Formula	Symmetry	Case	Functional	Remark	Result	measured
Ag3Ga2	Pnma	-	r²SCAN	-	intraband plasma frequency 5.56 eV; root mean square (RMS) electron velocity on the Fermi surface 8.37 ×10⁵ m/s; ρλ 14.3 ×10⁻¹⁶ Ω m²; smallest intraband plasma frequency 4.72 eV; max. plasma freq. 6.43 eV; product of resistivity and electron mean free path along the most favourable axis 10.2 ×10⁻¹⁶ Ω m²	-
CaCu2LaPd2	No. 164	-	r²SCAN	-	ρλ figure of merit along the worst transport axis 30.1 ×10⁻¹⁶ Ω m²	-
KPb2RbSb2	No. 156	-	r2SCAN+rVV10	-	Rb 4p orbital occupancy per atom 6.0; VBM-referenced center of mass of the occupied Rb 4p partial DOS -12.41 eV; K 3p orbital occupancy per atom 6.0; VBM-referenced center of mass of the occupied K 3p partial DOS -15.06 eV; Pb 6s orbital occupancy per atom 1.8; VBM-referenced center of mass of the occupied Pb 6s partial DOS -8.44 eV	-
CaGeIn2O6	No. 148	-	AK13	doubtful	directionally averaged hole effective mass (harmonic mean) 3.418 m_e	-
CSiW3	No. 63	(1 3 0) surface	r²SCAN	-	surface energy σ 1.21 J/m²	-
moganite (O2Si)	-	-	r²SCAN	-	bulk/shear modulus ratio 0.89; speed of longitudinal sound waves 4.98 km/s; transverse sound velocity 3.34 km/s; Debye velocity 3.65 km/s; Debye characteristic temperature 466 K; glass limit of κ_lat 1.2 W m-1 K-1	O2Si (P42/mnm): mean speed of sound 7.864 km/s (measured elastic constants); O2Si (amorphous): transverse speed of sound 3764 m/s, or 3.764 km/s (293 K); O2Si (quartz, P3121): longitudinal speed of sound 5.73 km/s (natural); O2Si (α, P3121): Debye temperature 572 K (calorimetric, from low-temperature specific heat)
CoO4P	No. 29	-	r2SCAN+U	-	calculated Eg (direct) 1.64 eV	-
InSnTe2	No. 166	-	r²SCAN	-	bulk modulus K 44 GPa	-
Cr3Na3Se8Sn	No. 166	-	r2SCAN+SOC	-	magnetocrystalline anisotropy constant -0.096 MJ/m³; anisotropy energy E_ani -0.067 meV per magnetic atom; magnetization due to electron spin 0.31 T	-
FrNp3O9	No. 10	-	HSE06	-	calculated energy gap for one spin direction 3.04 eV	-
Cr6SiW	No. 200	-	PBEsol	-	ν (Hill average) 0.319; longitudinal wave velocity of the polycrystalline aggregate 6.720 km/s; polycrystalline transverse sound velocity 3.462 km/s; Debye temperature (elastic) 504.8 K	-
Rb2Sc2Te6U	No. 12	-	r2SCAN+rVV10	-	Sc–Te nearest-neighbor distance 2.94 Å; U–Te nearest-neighbor distance 3.05 Å; Rb–Te nearest-neighbor distance 3.60 Å	-
La2IrPtZn4	Amm2	-	r²SCAN	-	bulk modulus K 77 GPa	-
BaPd2Sb2Zr	No. 164	under biaxial strain of +1.5% in the (0001) plane	PBEsol+DMFT	-	largest screened d-shell local moment in the paramagnetic phase 0.017 Bohr magnetons; maximum equal-time d-shell moment 0.688 Bohr magnetons; quasiparticle mass enhancement 1/Z 1.007	-
Cu2Se4SiZn	No. 121	-	r²SCAN	signs depend on the cell's orientation	d14 (SHG) -30.8 pm/V	-
CuAgSb2Se4	Pmn21	on the lattice of CuAgSb2S4	HSE06	-	calculated min. direct gap 1.352 eV	-
Ca6CuGa5	No. 65	-	r²SCAN	-	E_f -0.40 eV per atom	-
Ag2Al4LaSi	No. 129	-	r²SCAN	-	electric field gradient Vzz at La 7.55 ×10²¹ V/m²; ηQ(La) 0.00; magnitude of e²qQ/h at the La site 37.6 MHz; highest La NQR frequency 8.06 MHz; electric field gradient Vzz at Al 1.30 ×10²¹ V/m²; ηQ(Al) 0.84	-
La3Sb2Se	P-3m1	-	r2SCAN+rVV10	-	average volume per atom 32.5 Å³/atom	-
DyGaO3	Pnma	-	r²SCAN	-	Dy 5d orbital occupancy per atom 1.2; VBM-referenced center of mass of the occupied Dy 5d partial DOS -2.34 eV; Ga 4s orbital occupancy per atom 0.5; VBM-referenced center of mass of the occupied Ga 4s partial DOS -5.55 eV; Ga 4p orbital occupancy per atom 0.7; VBM-referenced center of mass of the occupied Ga 4p partial DOS -3.28 eV	-
MnRh4Zn2Zr	No. 123	-	r²SCAN	-	average atomic basin volume of zirconium from Bader analysis 11.9 Å3; average atomic basin volume of manganese from Bader analysis 10.4 Å3; average atomic basin volume of rhodium from Bader analysis 17.6 Å3; average atomic basin volume of zinc from Bader analysis 11.4 Å3	-
O6Pd3Sr	No. 65	-	r2SCANh	-	calculated energy gap 0.77 eV	-
AgCl6Na	No. 2	-	HSE06+D3(BJ)	-	calculated maximum gap around the Fermi energy 2.281 eV; calculated energy gap between occupied and unoccupied states 1.405 eV	-
FGe4Na5O16Pr4	No. 82	-	r²SCAN	-	maximum phonon wavenumber 835 cm^-1; highest LO phonon frequency at Γ 835 cm^-1; centroid of the phonon DOS 318 cm^-1; Debye temperature from the mean phonon frequency 610 K; maximum phonon gap 187 cm^-1; phonon zero-point energy EZP 59.2 meV/atom	-